First-principles data

Within r2SCAN, ScKO₂ (101̄7) (R3̄m) is found to have a γ_surf of 0.75 J m-2.
Rh₃RuLa₂Sb₄ (P4̄m2) was studied in r2SCAN, where its elastic stiffness constant C11 equals 180 GPa, its elastic stiffness constant C12 equals 88.0 GPa, its elastic stiffness constant C13 equals 105 GPa, its elastic stiffness constant C33 equals 180 GPa, its elastic stiffness constant C44 equals 52.1 GPa and its elastic stiffness constant C66 equals 51.0 GPa.
Within r2SCAN, Ga₄AgSr₂Ge₃ (P4̄m2) is found to have a position of the reflectivity dip of 400 nm and a dip reflectance of 55 %.
AuK₂P (Cmcm) was studied in r2SCAN with spin–orbit coupling, where its spin splitting of the valence band equals 0.00 meV, its valence-band spin-splitting coefficient α equals 0.00 eV Å, its CB spin splitting equals 0.00 meV and its SOC-induced spin-splitting parameter α (conduction band) equals 0.00 eV Å.
BP(100) (F4̄3m) deposited on BaS(100) (Fm3̄m) was studied in r2SCAN+rVV10, where its work of separation W_sep equals 1.63 J m-2, its shortest interatomic distance across the interface equals 1.86 Å and its interface dipole Δ equals 2.55 eV.
ordered Si₀.₅Ge₀.₅S (Cm) was studied in HSE06+D3(BJ), where its average volume per atom equals 22.2 A^3/atom.
Within r2SCAN+U, NiTl₂O₄ (Ima2) is found to have a mean Bader atomic volume of thallium of 15.1 Å3, a mean Bader atomic volume of nickel of 12.4 Å3 and a mean Bader atomic volume of oxygen of 13.7 Å3.
Hole transport in V₃ScO₉ (C2/c) was studied in r2SCAN with spin–orbit coupling (remark: The holes are so heavy that they may hop rather than move in bands, which the calculation assumes), where its 300 K Seebeck coefficient when doped to 1e+18 carriers per cubic centimeter equals 762 μV K⁻¹, its 300 K Seebeck coefficient when doped to 1e+19 carriers per cubic centimeter equals 563 μV K⁻¹, its 300 K Seebeck coefficient when doped to 1e+20 carriers per cubic centimeter equals 365 μV K⁻¹ and its 300 K Seebeck coefficient when doped to 1e+21 carriers per cubic centimeter equals 163 μV K⁻¹.
Within PET-OMAD-S (machine-learned potential), Cu₂MgSiSe₄ (I4̄2m) is found to have an average volume per atom of 21.5 A^3/atom. Experimentally, Cu2MgSiSe4 (Pmn21) has a volume of 21.98 Å³/atom (293 K, diffraction).
Ca3CdO4 (P4/mmm) was studied in HSE06, where its calculated smallest direct band-gap energy E_g,dir equals 3.72 eV and its calculated SOC-corrected band gap equals 3.25 eV.
Within r2SCAN shifted to the HSE06 gap, CdGeN2 (Pna21) is found to have a calculated absorption edge offset above E_g of 0.08 eV, a direct absorption onset at α = 10 μm⁻¹ of 3.40 eV, an α at 589 nm (direct transitions only) of 0.00 per μm and an ideal solar conversion efficiency of a 0.5 micron thick PV cell without phonon-assisted absorption of 15.4 %.
Within r2SCAN, CuNbHf (P4/nmm) is found to have an average volume per atom of 17.1 A^3/atom.
BiLa₃Te₂ (Cmmm) was studied in r2SCAN+rVV10, where its density of states at the Fermi level equals 0.52 per eV per atom.
Within LDA, Ag2MgSnS4 (I-42m) is found to have an electron band mass of 0.11 m_e.
Within B1WC, half-Heusler ZnLiAs (F4̄3m) (P = 3 GPa) is found to have a calculated bandgap energy of 1.71 eV. As measured, ZnLiAs (F-43m) at ambient pressure has a band gap of 1.51 eV (300 K, optical absorption edge).
Within r2SCAN+U, HfMnBa₂O₆ (Fm3̄m) is found to have an upper limit of the phonon spectrum of 748 cm^-1, a ⟨ω_ph⟩ of 313 cm^-1, a first-moment Debye temperature of 600 K, a largest gap in the phonon spectrum of 107 cm^-1, a zero-point energy of 58.2 meV atom⁻¹ and a specific heat capacity at constant volume c_V (T = 298 K) of 0.334 kJ/(kg K).
Within r2SCAN, Pd₇MgAs₂Te₂ (I4/mmm) is found to have a R(450 nm) of 61 %, a R(550 nm) of 67 %, a R(633 nm) of 68 % and a R(650 nm) of 68 %.
Within r2SCAN+rVV10, C₁₂H₁₃O₉Rb (P1̄) is found to have a formation energy relative to the convex hull of 152 meV atom⁻¹, a cohesive energy of 4.95 eV/atom and a ρ_calc of 2.02 g/cm^3.
amorphous Sb₃₈Te₃₄Se₂₈ was studied in r2SCAN+rVV10 (remark: a learned potential made the glass), where its volumetric mass density equals 5.552 g/cm^3, its Young's modulus E equals 19.356 GPa, its mean coordination number equals 2.630, its mean bond length equals 2.778 Å and its formation energy equals -0.083 eV/atom.
Within r2SCAN, Cu₃La₄O₄Se₄ (I4̄2m) is found to have an elastic stiffness constant C11 of 148 GPa, an elastic stiffness constant C12 of 51.5 GPa, an elastic stiffness constant C13 of 56.0 GPa, an elastic stiffness constant C33 of 82.1 GPa, an elastic stiffness constant C44 of 38.7 GPa and an elastic stiffness constant C66 of 50.4 GPa.
AuLiCs₂F₆ (I4/mmm) was studied in r2SCAN (remark: doubtful: two programs disagree under PBEsol), where its calculated bandgap energy equals 2.20 eV.
Within r2SCAN, Rh₂YLa₂ (P4/mbm) is found to have an interband imaginary permittivity ε″ at 3 eV of 19 and an interband imaginary permittivity ε″ at 5 eV of 5.5.
Within r2SCAN, ZnCo₅Ti₆ (Immm) is found to have a density of states at the Fermi level of 0.59 per eV per atom.
Within r2SCAN+rVV10, γ-V₂Pb₃O₈ (011̄2) is found to have a γ_surf of 0.55 J m-2.